Within DFT (r2SCAN), Ti2WC2Si [P3m1] is found to have a volume of 12 Å³/atom.
triclinic Ag2InGaSeTe3 [P1] (P1 order with 67% unlike pairs) was studied in DFT-PBEsol, where its volume equals 30 Å³/atom.
Within r2SCAN+rVV10, orthorhombic C2H8N2S2Zn2 [Pbca] is found to have a volume of 10 Å³/atom. Experimentally, it has a volume of 10.70 Å³/atom (295 K, diffraction).
Within r2SCAN+rVV10, cubic TlAg3TiTe4 [P-43m] is found to have a volume of 33 Å³/atom.